Crystal  Symmetry  Method  V/N [Å³ per atom]  experiment
orthorhombic OsS$_2$  Pnnm, no. 58  r2SCAN+rVV10  15.4  OsS2 (Pa-3): volume 14.79 Å³/atom (diffraction)